Simulation summary

We ran DFT (r2SCAN) on MgMoO4 (I41/amd) and found that its energy above hull is 88 meV/atom, its cohesive energy is 5.52 eV/atom and its density is 4.08 g/cm³.
When the actinium cobalt manganese oxide Ac$_{2}$CoMnO$_{6}$ (Fm-3m) is calculated with r²SCAN+U, the energy above hull is 0.0 meV/atom, the density is 9.00 g/cm³ and the formation energy with spin-orbit coupling is -2.842 eV/atom.
When the potassium europium molybdenum oxide K$_{5}$EuMo$_{4}$O$_{16}$ (P2/m) is calculated with DFT (r2SCAN), the energy above hull is 0.0 meV/atom, the cohesive energy is 5.24 eV/atom and the density is 3.78 g/cm³.
When C16H8Cl2CuN2O4 (P21) is calculated with r²SCAN+rVV10, the energy above hull is 318 meV/atom, the cohesive energy is 5.33 eV/atom and the density is 1.98 g/cm³.
When Na3Sr2NpO6 (C2/m) is calculated with DFT (r2SCAN), the energy above hull is 17 meV/atom, the cohesive energy is 5.02 eV/atom, the density is 5.26 g/cm³ and the formation energy with spin-orbit coupling is -2.684 eV/atom.
When BaMn(SO$_{4}$)$_{2}$ (P321) is calculated with r²SCAN+U, the energy above hull is 18 meV/atom and the density is 3.69 g/cm³.
We ran r²SCAN+U on the barium iron ruthenium oxide Ba$_{4}$FeRuO$_{8}$ (Cmmm) and found that its energy above hull is 0.0 meV/atom and its density is 6.40 g/cm³.
We ran r²SCAN+U+rVV10 on MoP$_{5}$O$_{15}$ (P2$_{1}$/m) and found that its energy above hull is 112 meV/atom and its density is 2.72 g/cm³.
We ran DFT (r2SCAN) on Li3NpV2S6 (C2/m) and found that its energy above hull is 1 meV/atom, its cohesive energy is 4.57 eV/atom, its density is 4.34 g/cm³ and its formation energy with spin-orbit coupling is -1.552 eV/atom.
When SrCoCmO$_{4}$ (I4mm) is calculated with r²SCAN+U (remark: One compound that might be among its lowest competing phases, Co3Cm4O10 (structure by analogy, space group P2_1/c, with 68 atoms in its primitive cell), went uncalculated, so the energy above the hull may be too low), the energy above hull is 0.0 meV/atom.
When the rubidium tin antimonide RbSnSb (R3m) is calculated with r²SCAN+rVV10, the energy above hull is 0.0 meV/atom, the cohesive energy is 2.79 eV/atom, the density is 4.70 g/cm³ and the formation energy with spin-orbit coupling is -0.426 eV/atom.
When the strontium vanadium oxide SrV$_{10}$O$_{15}$ (Cmce) is calculated with r²SCAN+U, the energy above hull is 0.0 meV/atom and the density is 5.00 g/cm³.
We ran r²SCAN+rVV10 on C$_{12}$H$_{16}$CdK$_{2}$N$_{12}$O$_{16}$ (C2/m) and found that its energy above hull is 0.0 meV/atom, its cohesive energy is 4.89 eV/atom and its density is 2.26 g/cm³.
When C5H3BrN2S (P21/c) is calculated with r²SCAN+rVV10, the energy above hull is 327 meV/atom, the cohesive energy is 4.88 eV/atom and the density is 2.23 g/cm³.
We ran r²SCAN+rVV10 on the sodium thallium scandium iodide Na$_{2}$TlScI$_{6}$ (R3) and found that its energy above hull is 45 meV/atom, its cohesive energy is 3.02 eV/atom, its density is 4.57 g/cm³ and its formation energy with spin-orbit coupling is -1.235 eV/atom.
When LiC$_{2}$O$_{2}$ (C2/m) is calculated with DFT (r2SCAN), the energy above hull is 294 meV/atom, the cohesive energy is 5.62 eV/atom and the density is 1.91 g/cm³.
When the silver nickel gallium fluoride Ag$_{2}$NiGaF$_{8}$ (P2/m) is calculated with r²SCAN+U, the energy above hull is 55 meV/atom and the density is 5.12 g/cm³.
We ran DFT (r2SCAN) on Bi2MgPdO6 (P21/c) and found that its energy above hull is 23 meV/atom, its cohesive energy is 4.13 eV/atom, its density is 8.63 g/cm³ and its formation energy with spin-orbit coupling is -1.297 eV/atom.
We ran r²SCAN+rVV10 on C$_{5}$H$_{5}$CuN$_{4}$ (Pca2$_{1}$) and found that its energy above hull is 196 meV/atom, its cohesive energy is 4.89 eV/atom and its density is 2.02 g/cm³.
When EuBi(PO4)2 (I-4m2) is calculated with DFT (r2SCAN), the energy above hull is 17 meV/atom, the cohesive energy is 5.34 eV/atom, the density is 5.93 g/cm³ and the formation energy with spin-orbit coupling is -2.469 eV/atom.
When the lead bismuth platinum iodide PbBi$_{6}$PtI$_{12}$ (R-3) is calculated with r²SCAN+rVV10, the energy above hull is 0.0 meV/atom, the cohesive energy is 2.59 eV/atom, the density is 6.53 g/cm³ and the formation energy with spin-orbit coupling is -0.430 eV/atom.
When Rb2SiTeSeS (C2/m) is calculated with r²SCAN+rVV10, the energy above hull is 12 meV/atom, the cohesive energy is 3.54 eV/atom, the density is 3.47 g/cm³ and the formation energy with spin-orbit coupling is -1.080 eV/atom.
In experiments on CoSb3 (Im-3), the density is 7.64 g/cm³ (skutterudite, 298 K, X-ray density) and the formation enthalpy is -66 kJ/mol (298 K, thermochemical tables). We ran DFT (r2SCAN) on CoSb3 (Im-3) and found that its energy above hull is 0.0 meV/atom, its cohesive energy is 3.23 eV/atom, its density is 7.59 g/cm³ and its formation energy with spin-orbit coupling is -0.138 eV/atom.
When rhombohedral Cs2CeFe2O6 (R-3m, no. 166) is calculated with r²SCAN+U, the energy above hull is 253 meV/atom and the density is 4.76 g/cm³.
We ran DFT (r2SCAN) on Sr2PtHfO6 (Fm-3m) and found that its energy above hull is 17 meV/atom, its cohesive energy is 5.96 eV/atom, its density is 8.20 g/cm³ and its formation energy with spin-orbit coupling is -2.698 eV/atom.
When the strontium bismuth selenide Sr$_{4}$BiSe$_{2}$ (Cmcm) is calculated with r²SCAN+rVV10, the energy above hull is 66 meV/atom, the cohesive energy is 3.96 eV/atom, the density is 4.83 g/cm³ and the formation energy with spin-orbit coupling is -1.708 eV/atom.
When the strontium silver mercury fluoride SrAgHg$_{2}$F$_{8}$ (I-4m2) is calculated with DFT (r2SCAN), the energy above hull is 77 meV/atom, the cohesive energy is 3.18 eV/atom, the density is 7.19 g/cm³ and the formation energy with spin-orbit coupling is -2.121 eV/atom.
We ran r²SCAN+rVV10 on the potassium cerium chloride KCeCl$_{5}$ (C2/c) and found that its energy above hull is 53 meV/atom, its cohesive energy is 3.96 eV/atom and its density is 2.78 g/cm³.
When CsRuCl6 (R-3m) is calculated with r²SCAN+rVV10, the energy above hull is 9 meV/atom, the cohesive energy is 3.10 eV/atom and the density is 3.31 g/cm³.
When SnGeS4 (C2/m) is calculated with r²SCAN+rVV10, the energy above hull is 82 meV/atom, the cohesive energy is 3.68 eV/atom, the density is 4.12 g/cm³ and the formation energy with spin-orbit coupling is -0.376 eV/atom.
When the cesium silver plutonium chloride CsAgPuCl$_{6}$ (P-31c) is calculated with r²SCAN+rVV10, the energy above hull is 56 meV/atom, the cohesive energy is 3.59 eV/atom, the density is 3.69 g/cm³ and the formation energy with spin-orbit coupling is -1.881 eV/atom.
When the sodium yttrium neptunium sulfide Na$_{2}$Y$_{2}$NpS$_{6}$ (C2/m) is calculated with r²SCAN+rVV10, the energy above hull is 34 meV/atom, the cohesive energy is 5.16 eV/atom, the density is 4.04 g/cm³ and the formation energy with spin-orbit coupling is -2.038 eV/atom.